Simulation summary

Formula, Symmetry, Case, Functional, Remark, Result, observed
GaAl₅N₄P₂, No. 8, "neutral Va_P (site 2 of 2), 24-atom host supercell, chemical potentials taken from the elemental phases", DFT (LDA), doubtful: it includes the strain energy of another functional's geometry, energy of formation 2.63 eV, -
ZrMnC, P-62m, -, DFT-r2SCAN, -, ΔH_f -0.24 eV/atom, -
HfO₂–largely disordered AlMg interface, -, -, DFT-r2SCAN, a learned potential made the glass; this method failed its lab check, effective metal work function 3.494 eV, -
CaOs₄Si₂, No. 65, -, DFT-r2SCAN, -, volume-normalized absorption cross section of a small nanosphere in water (400–700 nm) 5.8 μm²/μm³; volume-normalized absorption cross section of a small nanosphere in water (700–1350 nm) 1.8 μm²/μm³, -
Co6ZnGa5, Cmmm, -, DFT-r2SCAN, -, elastic tensor component C44 126 GPa; elastic tensor component C55 127 GPa; elastic tensor component C66 77.8 GPa, -
molybdenite (MoS₂), No. 194, F_S-O_S pair, DFT-r2SCAN, -, pairing energy for (F_S-O_S)⁺ formed from F_S⁺ + O_S⁰ (energy released on pairing) 0.29 eV; pairing energy for (F_S-O_S)⁰ formed from F_S⁰ + O_S⁰ (energy released on pairing) 0.29 eV; pairing energy for (F_S-O_S)⁻ formed from F_S⁻ + O_S⁰ (energy released on pairing) 0.23 eV, -
MnMoSe₄, No. 187, -, r²SCAN+rVV10 shifted to the HSE06 gap, -, calculated excess of the optical onset over the energy gap 0.79 eV; direct absorption onset at α = 10 μm⁻¹ 1.79 eV; α_direct at λ = 589 nm 25 per μm; maximum theoretical PV efficiency for a 0.5-micrometer-thick absorber (direct absorption only) 11.6 %, -
Cu(NO₃)₂, No. 2, -, r²SCAN+rVV10, -, elastic tensor component C24 1.8 GPa; elastic tensor component C25 -3.4 GPa; elastic tensor component C26 -0.1 GPa; elastic tensor component C34 3.9 GPa; elastic tensor component C35 -1.3 GPa; elastic tensor component C36 -1.0 GPa, -
(0001)-oriented GaS surface, No. 160, -, r²SCAN+rVV10, -, γ_surf 0.13 J m⁻², -
MnRh, No. 51, -, DFT-PBEsol, -, volume per atom 12.4 Å3/atom, MnRh (Pm-3m): volume = 14.20 Å³/atom (diffraction)
WFe2Ni, P4/mmm, -, DFT-r2SCAN, -, on-site magnetic moment m_W -0.63 μB; on-site magnetic moment m_Fe 1.73 μB; on-site magnetic moment m_Ni -0.40 μB, -
V₂Te₂O₉, No. 43, electron transport, r²SCAN + SOC, "The electrons are so heavy that they may hop rather than move in bands, which the calculation assumes", thermopower S with 1e+18 carriers/cm³ at 600 K -784 μV/K; thermopower S with 1e+19 carriers/cm³ at 600 K -585 μV/K; thermopower S with 1e+20 carriers/cm³ at 600 K -387 μV/K; thermopower S with 1e+21 carriers/cm³ at 600 K -188 μV/K, -
CdSiAsN, No. 24, -, DFT-r2SCAN, -, density of electronic states g(E) within roughly 0.2 eV on either side of the Fermi level 0.024 states/eV per atom, -
orthorhombic SiS₂ (100) covered by hexagonal Sm (0001), -, -, r²SCAN+rVV10, this method failed a lab check: work of separation, work of separation (WoS) 1.77 J m⁻², -
NbNO, No. 12, -, AK13, -, average ε_∞ 8.178; polarization-averaged long-wavelength refractive index 2.860, -
Ni₂Ir, No. 63, -, DFT-r2SCAN, -, volumetric mass density 14.39 g/cm³; signed distance to the hull of all other phases (positive above) 47 meV atom⁻¹; cohesive energy per atom 5.44 eV/atom; D(E_F) 1.28 per eV per atom, -